{"formula": "MnFe2O4 (spinel, Fd-3m, 56 atoms per cell, synthetic)", "source": "lab-measured", "cell volume [Å³]": 608}
{"formula": "Na6Mg2(CO3)4(SO4) (tychite, Fd-3, 232 atoms per cell)", "source": "lab-measured", "cell volume [Å³]": 2700}
{"formula": "SnS (Pnma, Z = 4, 295 K, synchrotron powder XRD)", "source": "lab-measured", "cell volume [Å³]": 193}
{"formula": "K3SbS3(Sb2O3)3 (P63, 44 atoms per cell, X-ray diffraction)", "source": "lab-measured", "cell volume [Å³]": 989}
{"formula": "Sr2MgWO6 (I4/m, 20 atoms per cell, 295 K, X-ray diffraction)", "source": "lab-measured", "cell volume [Å³]": 248}
{"formula": "Hg (I4/mmm, 2 atoms per cell, 77 K, X-ray diffraction)", "source": "lab-measured", "cell volume [Å³]": 45}
{"formula": "PtO2 (CdI2-type II, doubled c, P63mc, 6 atoms per cell, X-ray powder diffraction)", "source": "lab-measured", "cell volume [Å³]": 69}
{"formula": "Na10Co4O9 (P-1, 46 atoms per cell, diffraction)", "source": "lab-measured", "cell volume [Å³]": 649}